The first ionisation energy of In is 558 kJ/mol. Tables give the first ionisation energy of Pm as 539 kJ/mol.